We ran HSE06 on delafossite AgInO2 (R-3m) (-3% biaxial strain in the (11-20) plane) and found that its calculated smallest direct gap is 2.792 eV, its ΔE vs. the undeformed cell is 23.61 meV atom⁻¹ and its mean in-plane stress (negative in compression) is -8.653 GPa. Experiment gives unstrained AgInO2 (3-layer polytype, R-3m) a smallest direct gap of 3.0 eV (powder, diffuse reflectance). We ran B3LYP on ScInAl2N4 (R-3m) (biaxial ε∥ = -1.2%, (0001) plane) and found that its calculated smallest direct gap is 3.938 eV.